Simulation summary

We ran r2SCAN+SOC on Cd2HgZn3Te6 [P3m1] and found that its cell volume per atom is 31.8 A^3/atom.
When aluminate sodalite Sr4Al6WO16 [I-43m] is calculated with r2SCAN, the cell volume per atom is 16.0 A^3/atom. Experimentally, Sr4Al6WO16 (I-43m) has a volume of 15.48 Å³/atom (diffraction).
When Y4Ir2InGe4 [C2/m] is calculated with r2SCAN, the cell volume per atom is 20.5 A^3/atom.
We ran r2SCAN+rVV10 on Bi2Ge2S5 [P-3m1] and found that its cell volume per atom is 23.2 A^3/atom.